Task: estimate the HSE06 with spin–orbit coupling result for BiCuOS in P4/nmm, no. 129.
Answer: undoped electrical conductivity over relaxation time along the a axis at 600 K 0.00093 ×10¹⁸ per Ω m s, undoped electrical conductivity over relaxation time along the a axis at 900 K 0.041 ×10¹⁸ per Ω m s, intrinsic electrical conductivity in the c direction divided by the relaxation time at 600 K 0.00037 ×10¹⁸ per Ω m s and intrinsic electrical conductivity in the c direction divided by the relaxation time at 900 K 0.013 ×10¹⁸ per Ω m s

Q: What does r2SCAN meta-GGA give for La4RhO7 in C2/m?
A: The mean phonon frequency is 265 cm-1, the first-moment Debye temperature is 509 K, the maximum phonon gap is 28 cm-1, the zero-point vibrational energy (ZPVE) is 49.3 meV/atom and the specific isochoric heat capacity cv at T = 298 K is 0.331 J g⁻¹ K⁻¹.

Task: estimate the r2SCAN meta-GGA result for BCo2SiZr in I4mm, no. 107.
Answer: L* 75, colour parameter a* 2, CIELAB b* 5 and CIELAB chroma C* 6

Q: What does r2SCAN meta-GGA give for Ir2Ta in C2/m, no. 12?
A: The Ta-site Vzz is 4.96 ×10²¹ V/m², the magnitude of e²qQ/h at the Ta site is 380 MHz and the highest zero-field quadrupole resonance frequency of the Ta nuclei is 81.4 MHz.

Task: estimate the GGA-PBEsol result for the (132) surface of Hf3Ir2CuInSb2 in Imm2 (remark: may be polar).
Answer: surface energy per unit area 1.86 J/m2

Q: What does r2SCAN with spin–orbit coupling give for Al4InNi15 in P4/mmm, no. 123?
A: The spin magnetization is 0.23 T.

Task: estimate the r2SCAN meta-GGA result for Cr2MoSi6 in C222, no. 21 (at T = 600 K).
Answer: ω at 50% κph accumulation 137 cm-1 and ω at 90% κph accumulation 293 cm-1

Task: estimate the r2SCAN meta-GGA result for the (001) surface of orthorhombic NaTaO3 in Pnma.
Answer: surface energy per unit area 1.32 J/m2

Task: estimate the r2SCAN+rVV10 with HSE06 band edges result for a lithium interstitial (Li_{i}) in PtS2 in R-3m, no. 166 (in the growth environment that most promotes this defect) (remark: further charges may be stable).
Answer: formation energy with the Fermi level at midgap 0.24 eV

Q: What does r2SCAN meta-GGA give for CuHfPdZr in Amm2, no. 38?
A: The 3d-projected electron count per Cu site in the occupied bands is 9.6 and the centre of gravity of the occupied Cu 3d states with respect to the Fermi energy is -3.60 eV.

Q: What does r2SCAN meta-GGA give for Co2NiZr in Cmcm, no. 63?
A: The average volume of zirconium atoms by Bader partitioning is 12.6 Å^3, the average volume of cobalt atoms by Bader partitioning is 13.3 Å^3 and the average volume of nickel atoms by Bader partitioning is 14.0 Å^3.

Task: estimate the r2SCAN meta-GGA result for Y2Cu3ZnAl4 in P-4m2.
Answer: abs. cross section per particle volume (small sphere in water, 400–700 nm) 21 μm²/μm³ and abs. cross section per particle volume (small sphere in water, 700–1350 nm) 5.3 μm²/μm³

Q: What does r2SCAN with HSE06's shift give for amorphous Si0.5Sr0.4Ca0.1O0.83N0.447 (remark: a learned potential made the glass)?
A: The theoretical optical band gap (Tauc) is 4.632 eV and the n at 633 nm is 1.811.

Q: What does r2SCAN+U give for Ca2MoO6Ta in P21/m, no. 11?
A: The Ta-site Vzz is 25.5 ×10²¹ V/m², the (Vxx − Vyy)/Vzz at the Ta site is 0.05, the magnitude of e²qQ/h at the Ta site is 1957 MHz, the highest zero-field quadrupole resonance frequency of the Ta nuclei is 419 MHz, the Mo-site Vzz is -10.0 ×10²¹ V/m² and the (Vxx − Vyy)/Vzz at the Mo site is 0.07.

Task: estimate the r2SCAN meta-GGA result for BaO6Ta2 in P-31m, no. 162 (at T = 300 K).
Answer: median speed of the phonons responsible for heat conduction along the hardest heat-flow direction 1.3 km/s and median τ of heat-carrying phonons along the direction of lowest κ 8.4 ps

Task: estimate the GGA-PBEsol result for Lu2RhZr in P4/mmm, no. 123 (cell parameters taken from Hf2ZrRh) (remark: without LO-TO splitting).
Answer: maximum zone-center phonon frequency (no LO-TO splitting) 161 cm-1

Q: What does HSE06 hybrid DFT give for Li4NiO6Sb in C2, no. 5?
A: The theoretical band-gap energy is 2.28 eV.

Q: What does r2SCAN meta-GGA give for GaO4ScZn in Imma, no. 74 (remark: without LO-TO splitting)?
A: The maximum zone-center phonon frequency (no LO-TO splitting) is 671 cm-1.

Q: What does r2SCAN+rVV10 give for amorphous Sb23Se51S26?
A: The density (d) is 4.294 g/cc and the average bond length is 2.470 Å.

Q: What does r2SCAN meta-GGA give for MgN4W2Zn in P-3m1, no. 164?
A: The average partial charge on magnesium by Bader partitioning is 1.71 e, the average partial charge on zinc by Bader partitioning is 1.20 e, the average partial charge on tungsten by Bader partitioning is 1.82 e and the average partial charge on nitrogen by Bader partitioning is -1.64 e.

Task: estimate the r2SCAN meta-GGA result for Ba3Cu2P4Zn2 in P-3m1, no. 164.
Answer: interband part of Im ε(ω) at a photon energy of 3 eV 9.5 and interband part of Im ε(ω) at a photon energy of 5 eV 10

Task: estimate the HISS result for HfIrCu in Cmcm.
Answer: density of states within about 0.2 eV of the Fermi energy 0.452 states/eV per atom

Task: estimate the r2SCAN+U result for Ba2O6WY in C2/m, no. 12.
Answer: Ba phonon band center 94 cm-1, Y phonon band center 210 cm-1, W phonon band center 187 cm-1 and O phonon band center 366 cm-1

As measured, CaSi (Cmcm) has a volume of 24.22 Å³/atom (diffraction).
Task: estimate the GGA-PBEsol result for CrB-type CaSi.
Answer: cell volume per atom 23.0 Å3/atom